First-principles data

| formula | space group | case | observed | functional | remark | result |
|---|---|---|---|---|---|---|
| GaPd7P2Te2 | I4/mmm | - | - | r2SCAN meta-GGA | - | first-neighbor distance r(Pd–P) 2.31 angstrom; first-neighbor distance r(Pd–Te) 2.73 angstrom; first-neighbor distance r(Pd–Ga) 2.76 angstrom |
| Al3AuPd2 | P4/mmm | - | - | r2SCAN meta-GGA | - | Im ε_inter at ħω = 0.5 eV 31; Im ε_inter at ħω = 0.75 eV 11; Im ε_inter at ħω = 1 eV 5.4; Im ε_inter at ħω = 1.25 eV 4.0; Im ε_inter at ħω = 1.5 eV 4.4; Im ε_inter at ħω = 2 eV 14 |
| Y6CN2 | C2/m | neutral N vacancy, N-rich | - | r²SCAN+rVV10 | - | E_f (unrelaxed) 4.57 eV; total magnetic moment change ΔM 0.7 μB |
| AcCa2KSe4 | P2/m | - | - | r²SCAN+rVV10 shifted to the HSE06 gap | - | computed absorption onset relative to the band gap 0.99 eV; photon energy hν at the 10 per micron onset of direct absorption 3.54 eV; optical absorption coefficient for vertical transitions at a wavelength of 589 nm 0.00 per μm; theoretical maximum power conversion efficiency of a 0.5 μm thick solar cell from direct absorption 3.1 % |
| Cs2UCl2F4 | C2/m | - | - | r²SCAN+U | - | first-neighbor distance r(U–F) 2.14 angstrom; first-neighbor distance r(U–Cl) 2.75 angstrom; first-neighbor distance r(Cs–F) 3.07 angstrom |
| C22H28Br2N4O2PtS2 | P-1 | - | - | r²SCAN+rVV10 | - | ΔE(VB1–VB2) 0.04 eV |
| Sr3Li2 | P4_2/mnm | - | volume 42.21 Å³/atom (293 K, diffraction) | r2SCAN meta-GGA | - | average volume per atom 42.5 Å3/atom |
| RbK3Na2As2 | P3m1 | - | - | HSE06 hybrid DFT | - | computed smallest valence-to-conduction band separation at the same k-point 0.76 eV; computed E_gap with SO coupling 0.68 eV |
| BaCaCuGe2Si | Fmmm | - | - | r2SCAN meta-GGA | - | mean imaginary part of the interband dielectric function from 800 to 2500 nm 14 |
| AlMnLaGe2 | I-4m2 | - | - | r2SCAN meta-GGA | - | first-neighbor distance r(Al–Ge) 2.58 angstrom; first-neighbor distance r(Mn–Ge) 2.58 angstrom; first-neighbor distance r(La–Ge) 3.23 angstrom |
| UCsTe2F | P2_1/m | - | - | HSE06 hybrid DFT | - | computed smallest valence-to-conduction band separation at the same k-point 1.80 eV |
| Na3Li2AlF9 | P-3m1 | - | - | r2SCAN meta-GGA | - | μ_0M 0.073 T; electron spin polarisation at ε_F -100 % |
| GaY2Si | P2_1/m | - | - | r2SCAN meta-GGA | - | electric field gradient V_zz at Ga -4.96 ×10²¹ V/m²; asymmetry parameter of the electric field gradient at Ga 0.86; magnitude of the Ga quadrupole coupling constant 20.5 MHz; highest nuclear quadrupole resonance frequency of gallium 11.5 MHz; electric field gradient V_zz at Si -1.70 ×10²¹ V/m²; asymmetry parameter of the electric field gradient at Si 0.44 |
| Al–Ti–Zr–La–O glass (10.5 at.% Al, 9.8 at.% Ti, 9.1 at.% Zr, 6.9 at.% La and 63.8 at.% O) | - | - | - | r²SCAN+rVV10 | a learned potential made the glass; this method failed its lab check; its conductivities tend to be low | thermal conductivity at 100 K from Allen-Feldman theory 0.433 W/m-K; thermal conductivity at 150 K from Allen-Feldman theory 0.626 W/m-K; thermal conductivity at 200 K from Allen-Feldman theory 0.770 W/m-K; thermal conductivity at 250 K from Allen-Feldman theory 0.875 W/m-K; thermal conductivity at 400 K from Allen-Feldman theory 1.05 W/m-K; thermal conductivity at 500 K from Allen-Feldman theory 1.10 W/m-K |
| Fe14MnSi | Cmmm | - | - | r2SCAN meta-GGA | - | average Bader volume of Mn 11.1 Å^3; average Bader volume of Fe 11.6 Å^3; average Bader volume of Si 14.1 Å^3 |
| Ir4BSi | C2/m | - | - | r2SCAN meta-GGA | - | ⟨d_NN⟩ (Ir site, 10-fold coordination) 2.631 angstrom |
| hexagonal delafossite copper scandium oxide | - | - | - | an optimally tuned hybrid (PBE-based) | - | optimally tuned α_SR 29.1 %; spread of the WF selected for tuning 0.76 Å² |
| Ir2NiSc | P4/mmm | - | - | r2SCAN meta-GGA | - | optical absorption per unit volume of a small spherical particle in water between 400 and 700 nm 13 μm²/μm³; optical absorption per unit volume of a small spherical particle in water between 700 and 1350 nm 3.2 μm²/μm³ |
| P63/mmc Nb2AlC(0001) on I41/amd Mo2N(100) | - | - | - | r²SCAN+rVV10 | - | work of interfacial separation 4.65 J m-2; minimum distance across the interface d_min 2.09 angstrom; contact potential V_c 0.75 eV |
| InLiSb | P-3m1 | - | - | B1WC | - | average volume per atom 27.0 Å3/atom |
| ZnBa3Si3 | Imm2 | - | - | r2SCAN meta-GGA | - | Im ε_inter at ħω = 0.5 eV 8.3; Im ε_inter at ħω = 0.75 eV 13; Im ε_inter at ħω = 1 eV 16; Im ε_inter at ħω = 1.25 eV 14; Im ε_inter at ħω = 1.5 eV 16; Im ε_inter at ħω = 2 eV 11 |
| Ca3SiP4 | Pnma | - | - | HSE06 hybrid DFT | - | computed smallest valence-to-conduction band separation at the same k-point 1.92 eV; computed E_gap with SO coupling 1.92 eV |
| CaH2P4O12 | P2_1/c | - | - | r2SCAN meta-GGA | - | F_vib including zero-point energy at 50 K 119 meV per atom; F_vib including zero-point energy at 100 K 117 meV per atom; F_vib including zero-point energy at 200 K 110 meV per atom; F_vib including zero-point energy at 298 K 97 meV per atom; F_vib including zero-point energy at 600 K 29 meV per atom; F_vib including zero-point energy at 1000 K -108 meV per atom |
| TaIr2 | Cmmm | - | - | r2SCAN meta-GGA | - | partial DOS of Ta 5d states at E_F per eV and Ta atom 0.46; partial DOS of Ir 5d states at E_F per eV and Ir atom 0.34 |
| CrGa16Sr7Te16Se16 | P2 | (101) facet | - | r2SCAN meta-GGA | - | surface energy 0.22 J m-2 |
| yttrium oxysulfide (Y2O2S) | P6_3/mmc | - | - | r2SCAN meta-GGA | - | electric field gradient V_zz at S 1.86 ×10²¹ V/m²; asymmetry parameter of the electric field gradient at S 0.00; magnitude of the S quadrupole coupling constant 3.12 MHz; highest nuclear quadrupole resonance frequency of sulfur 1.56 MHz |
| ordered Hf0.5Zr0.5 | C2/m | - | - | r2SCAN meta-GGA | - | optical absorption per unit volume of a small spherical particle in water between 400 and 700 nm 11 μm²/μm³; optical absorption per unit volume of a small spherical particle in water between 700 and 1350 nm 4.1 μm²/μm³ |
| KAuPuS3 | Cmcm | - | - | r²SCAN+rVV10 | - | largest on-site spin moment (sphere-integrated) 4.13 μB; altermagnetic stabilisation energy, min E_other − min E_AM -28 meV per magnetic atom |
| MgCa2Se3 | Immm | - | - | TASK | doubtful | electron band mass 0.42 m0 |
| WSrF5 | C2/c | - | - | r²SCAN+U | - | electron density-of-states effective mass 0.63 m0; N_C (300 K) 1.2e+19 per cm³; ΔE to next CB (same spin) 0.91 eV; m_dh* 24 m0; effective density of states in the valence band at 300 K 2.9e+21 per cm³; spacing between the uppermost valence band and the next one of like spin 0.23 eV |
| AlAu3La | P6_3/mmc | - | - | r2SCAN meta-GGA | - | magnitude of the Al quadrupole coupling constant 1.24 MHz; highest nuclear quadrupole resonance frequency of aluminum 0.373 MHz |
| Al5Ru6Mo | Immm | - | - | r2SCAN meta-GGA | - | DOS at the Fermi level 0.38 per eV per atom |